Measured properties

compound & method & unit cell volume [Å³] \\
\hline
BaNiGe (orthorhombic anti-SnFCl type, Pnma, Z = 4, 300 K, Pnma setting, X-ray diffraction) & experiment & 300.3 \\
Te3As2 (C2/m, Z = 4, diffraction) & experiment & 569.4 \\